{"formula": "orthorhombic Nb3IrN", "sg": "Cmcm", "xc": "r2SCAN meta-GGA", "remark": "elastically unstable", "elastic constant (C44) [GPa]": -7.2, "elastic constant (C55) [GPa]": 86.1, "elastic constant (C66) [GPa]": 122}
{"formula": "monoclinic WRhIr", "sg": "P2_1/m", "xc": "r2SCAN meta-GGA", "elastic constant (C11) [GPa]": 585, "elastic constant (C12) [GPa]": 191, "elastic constant (C13) [GPa]": 232, "elastic constant (C22) [GPa]": 659, "elastic constant (C23) [GPa]": 213, "elastic constant (C33) [GPa]": 550}
{"formula": "tetragonal Ta3Mn2Fe", "sg": "P4/mmm", "xc": "r2SCAN meta-GGA", "elastic constant (C11) [GPa]": 441, "elastic constant (C12) [GPa]": 135, "elastic constant (C13) [GPa]": 154, "elastic constant (C33) [GPa]": 404, "elastic constant (C44) [GPa]": 93.5, "elastic constant (C66) [GPa]": 87.0}
{"formula": "rhombohedral Sr2Pd6GaP", "sg": "R-3m", "xc": "r2SCAN meta-GGA", "elastic constant (C11) [GPa]": 141, "elastic constant (C12) [GPa]": 69.5, "elastic constant (C13) [GPa]": 82.5, "elastic constant (C33) [GPa]": 112, "elastic constant (C44) [GPa]": 24.9, "elastic constant (C14) [GPa]": -13.4}
{"formula": "monoclinic NiPd4In", "sg": "C2/m", "xc": "r2SCAN meta-GGA", "elastic constant (C44) [GPa]": 41.5, "elastic constant (C55) [GPa]": 43.7, "elastic constant (C66) [GPa]": 53.7, "elastic constant (C15) [GPa]": 21.5, "elastic constant (C25) [GPa]": -30.0, "elastic constant (C35) [GPa]": -2.7}
{"formula": "Hf3Ni4As4", "sg": "I-42m", "xc": "r2SCAN meta-GGA", "elastic constant (C11) [GPa]": 224, "elastic constant (C12) [GPa]": 90.2, "elastic constant (C13) [GPa]": 89.9, "elastic constant (C33) [GPa]": 224, "elastic constant (C44) [GPa]": 72.6, "elastic constant (C66) [GPa]": 78.7}
{"formula": "hexagonal Sc4C2TeS", "sg": "P-6m2", "xc": "r2SCAN meta-GGA", "elastic constant (C11) [GPa]": 224, "elastic constant (C12) [GPa]": 66.6, "elastic constant (C13) [GPa]": 65.6, "elastic constant (C33) [GPa]": 232, "elastic constant (C44) [GPa]": 81.1}
{"formula": "monoclinic CaNbF7", "sg": "P2_1/m", "xc": "r2SCAN meta-GGA", "elastic constant (C44) [GPa]": 43.3, "elastic constant (C55) [GPa]": 37.1, "elastic constant (C66) [GPa]": 15.7, "elastic constant (C15) [GPa]": -8.3, "elastic constant (C25) [GPa]": 2.6, "elastic constant (C35) [GPa]": 27.3}
{"formula": "ZrCu3Si2", "sg": "C2/m", "xc": "r2SCAN meta-GGA", "elastic constant (C44) [GPa]": 73.0, "elastic constant (C55) [GPa]": 85.0, "elastic constant (C66) [GPa]": 90.0, "elastic constant (C15) [GPa]": -30.6, "elastic constant (C25) [GPa]": 8.8, "elastic constant (C35) [GPa]": 13.3}
{"formula": "ZnMo2O4", "sg": "Fd-3m", "xc": "r2SCAN+U", "elastic constant (C11) [GPa]": 234, "elastic constant (C12) [GPa]": 137, "elastic constant (C44) [GPa]": 38.1}
{"formula": "orthorhombic TaCoP", "sg": "Pnma", "xc": "r2SCAN meta-GGA", "elastic constant (C11) [GPa]": 432, "elastic constant (C12) [GPa]": 206, "elastic constant (C13) [GPa]": 163, "elastic constant (C22) [GPa]": 406, "elastic constant (C23) [GPa]": 196, "elastic constant (C33) [GPa]": 421}
{"formula": "monoclinic InGaTe3", "sg": "Cc", "xc": "r2SCAN+rVV10 and r2SCAN", "elastic constant (C44) [GPa]": 10.4, "elastic constant (C55) [GPa]": 17.1, "elastic constant (C66) [GPa]": 17.2, "elastic constant (C15) [GPa]": 7.5, "elastic constant (C25) [GPa]": -4.9, "elastic constant (C35) [GPa]": 3.6}
{"formula": "wurtzite MgSe", "sg": "P6_3mc", "xc": "r2SCAN+rVV10", "elastic constant (C11) [GPa]": 75.3, "elastic constant (C12) [GPa]": 42.8, "elastic constant (C13) [GPa]": 36.2, "elastic constant (C33) [GPa]": 77.0, "elastic constant (C44) [GPa]": 15.4}
{"formula": "SmRh2Si2", "sg": "I4/mmm", "xc": "r2SCAN meta-GGA", "elastic constant (C11) [GPa]": 269, "elastic constant (C12) [GPa]": 132, "elastic constant (C13) [GPa]": 96.9, "elastic constant (C33) [GPa]": 246, "elastic constant (C44) [GPa]": 103, "elastic constant (C66) [GPa]": 133}
{"formula": "CmSCl", "sg": "P21/c", "xc": "r2SCAN+rVV10", "elastic constant (C46) [GPa]": -1.7}
{"formula": "cubic V2W", "sg": "Fd-3m", "xc": "r2SCAN meta-GGA", "elastic constant (C11) [GPa]": 392, "elastic constant (C12) [GPa]": 177, "elastic constant (C44) [GPa]": 97.3}
{"formula": "Sr2AlMoO6", "sg": "I4/mmm", "xc": "r2SCAN+U", "elastic constant (C11) [GPa]": 331, "elastic constant (C12) [GPa]": 98.3, "elastic constant (C13) [GPa]": 116, "elastic constant (C33) [GPa]": 336, "elastic constant (C44) [GPa]": 83.4, "elastic constant (C66) [GPa]": 94.4}
{"formula": "monoclinic Ba4Pt", "sg": "P2/m", "xc": "r2SCAN+rVV10", "elastic constant (C44) [GPa]": 9.0, "elastic constant (C55) [GPa]": 1.0, "elastic constant (C66) [GPa]": 8.2, "elastic constant (C15) [GPa]": 1.7, "elastic constant (C25) [GPa]": -0.2, "elastic constant (C35) [GPa]": -2.4}
{"formula": "monoclinic C6H4PbS2", "sg": "P2_1/c", "xc": "r2SCAN+rVV10", "elastic constant (C44) [GPa]": 6.3, "elastic constant (C55) [GPa]": 10.6, "elastic constant (C66) [GPa]": 12.7, "elastic constant (C15) [GPa]": 0.1, "elastic constant (C25) [GPa]": 3.7, "elastic constant (C35) [GPa]": 18.3}
{"formula": "tetragonal SrPdIn2Ge", "sg": "I4mm", "xc": "r2SCAN meta-GGA", "elastic constant (C11) [GPa]": 101, "elastic constant (C12) [GPa]": 31.0, "elastic constant (C13) [GPa]": 56.9, "elastic constant (C33) [GPa]": 117, "elastic constant (C44) [GPa]": 28.2, "elastic constant (C66) [GPa]": 32.9}
{"formula": "Sc4Ag2ZnAl", "sg": "R-3m", "xc": "r2SCAN meta-GGA", "elastic constant (C11) [GPa]": 150, "elastic constant (C12) [GPa]": 62.9, "elastic constant (C13) [GPa]": 43.7, "elastic constant (C33) [GPa]": 168, "elastic constant (C44) [GPa]": 31.6, "elastic constant (C14) [GPa]": -20.9}
{"formula": "trigonal Li2TeCl6", "sg": "P-31m", "xc": "r2SCAN+rVV10", "elastic constant (C11) [GPa]": 47.2, "elastic constant (C12) [GPa]": 12.2, "elastic constant (C13) [GPa]": 5.9, "elastic constant (C33) [GPa]": 22.6, "elastic constant (C44) [GPa]": 5.1, "elastic constant (C15) [GPa]": 1.2}
{"formula": "cubic Ca4Pt7Ge6", "sg": "Im-3m", "xc": "r2SCAN meta-GGA", "elastic constant (C11) [GPa]": 180, "elastic constant (C12) [GPa]": 79.2, "elastic constant (C44) [GPa]": 73.9}
{"formula": "CsCl-type YCu", "xc": "r2SCAN meta-GGA", "elastic constant (C11) [GPa]": 125, "elastic constant (C12) [GPa]": 49.9, "elastic constant (C44) [GPa]": 37.0, "experimental value": "C11 113.4 GPa (300 K, experiment quoted from Morris et al. 2004), C12 48.4 GPa (300 K, experiment quoted from Morris et al. 2004), C44 32.3 GPa (300 K, experiment quoted from Morris et al. 2004)"}
{"formula": "Ag5F", "sg": "Cm", "xc": "r2SCAN meta-GGA", "elastic constant (C44) [GPa]": 13.4, "elastic constant (C55) [GPa]": 15.2, "elastic constant (C66) [GPa]": 19.6, "elastic constant (C15) [GPa]": 13.8, "elastic constant (C25) [GPa]": 0.2, "elastic constant (C35) [GPa]": 3.1}
{"formula": "cubic Pb2SmAl3O8", "sg": "Pn-3m", "xc": "r2SCAN meta-GGA", "elastic constant (C11) [GPa]": 152, "elastic constant (C12) [GPa]": 85.9, "elastic constant (C44) [GPa]": 67.7}
{"formula": "monoclinic CaLaMnCrO6", "sg": "Pc", "xc": "r2SCAN+U", "elastic constant (C46) [GPa]": 1.4}
{"formula": "triclinic Cu2Mn(PO4)2", "sg": "P1", "xc": "r2SCAN+U", "elastic constant (C11) [GPa]": 163, "elastic constant (C12) [GPa]": 63.8, "elastic constant (C13) [GPa]": 66.6, "elastic constant (C22) [GPa]": 121, "elastic constant (C23) [GPa]": 65.8, "elastic constant (C33) [GPa]": 175}
{"formula": "orthorhombic Mg3In3Sn2", "sg": "Pmmm", "xc": "r2SCAN meta-GGA", "elastic constant (C11) [GPa]": 55.8, "elastic constant (C12) [GPa]": 47.9, "elastic constant (C13) [GPa]": 34.7, "elastic constant (C22) [GPa]": 58.1, "elastic constant (C23) [GPa]": 39.8, "elastic constant (C33) [GPa]": 66.0}
{"formula": "monoclinic SrCrSeO6", "sg": "C2", "xc": "r2SCAN meta-GGA", "elastic constant (C44) [GPa]": 41.7, "elastic constant (C55) [GPa]": 46.0, "elastic constant (C66) [GPa]": 51.2, "elastic constant (C15) [GPa]": 21.5, "elastic constant (C25) [GPa]": -20.6, "elastic constant (C35) [GPa]": 3.0}
{"formula": "trigonal CuMn2O6", "sg": "P-31m", "xc": "r2SCAN+U+rVV10", "elastic constant (C11) [GPa]": 311, "elastic constant (C12) [GPa]": 109, "elastic constant (C13) [GPa]": 19.8, "elastic constant (C33) [GPa]": 44.4, "elastic constant (C44) [GPa]": 10.4, "elastic constant (C15) [GPa]": 2.6}
{"formula": "trigonal CaMn2As2", "sg": "P-3m1", "xc": "r2SCAN meta-GGA", "elastic constant (C11) [GPa]": 113, "elastic constant (C12) [GPa]": 38.3, "elastic constant (C13) [GPa]": 29.1, "elastic constant (C33) [GPa]": 108, "elastic constant (C44) [GPa]": 41.9, "elastic constant (C14) [GPa]": 6.5}